compound	space group	theory	result	measured
Mg4TlBi3	P4/mmm	HSE06	computed least direct gap 0.67 eV	-
chalcopyrite LiGaTe2	I-42d, No. 122	HSE06	computed least direct gap 2.57 eV; computed band gap with spin-orbit coupling 2.23 eV	band gap 2.31 eV (chalcopyrite)
Cs4Cu3O4	I4/mmm, No. 139	r²SCAN+rVV10	computed least direct gap 0.24 eV	-
ordered Mg0.5Cd0.5S	P3m1, No. 156	HSE06	computed least direct gap 3.02 eV; density 3.46 g/cm³; energy above competing phases 12 meV/atom	-
CsZnNbTe4	I-4, No. 82	HSE06	computed least direct gap 1.79 eV	-
CuBr-IV	-	HSE06	computed least direct gap 2.54 eV	CuBr (F-43m): optical gap 2.97 eV (the lowest exciton, extrapolated to 0 K)
RbMn2SbTe	I4mm, No. 107	HSE06	computed least direct gap 1.58 eV	-
CaYF5	P4/mmm	HSE06	computed least direct gap 8.11 eV	-
RbBF4	I-4, No. 82	HSE06	computed least direct gap 9.98 eV; density 2.90 g/cm³	-
LuCu2BS4	I-42m, No. 121	HSEsol	computed least direct gap 0.75 eV; density 5.83 g/cm³; energy above competing phases 91 meV/atom	-
CaHgOBr2	P21/m, No. 11	r²SCAN	computed least direct gap 3.08 eV	-
LuTiNbO6	R3, No. 146	HSE06	computed least direct gap 4.69 eV; density 6.04 g/cm³; energy above competing phases 143 meV/atom	-
scheelite-type NaIO4	I41/a	HSE06	computed least direct gap 3.90 eV	-
Bi2O2Se	C2/m, No. 12	HSE06+D3	computed least direct gap 1.59 eV; density 8.91 g/cm³	-
sillimanite (Al2SiO5)	Pnma, No. 62	HSE06	computed least direct gap 7.24 eV; density 3.24 g/cm³; energy above competing phases 9 meV/atom	band gap 9.1 eV (single crystal, XPS valence edge plus core-level electron energy loss onset), density 3.25 g/cm³ (fibrolite (sillimanite))
LiCu3O2	Pccm	HSE06	computed least direct gap 2.27 eV; density 5.60 g/cm³; energy above competing phases 19 meV/atom	-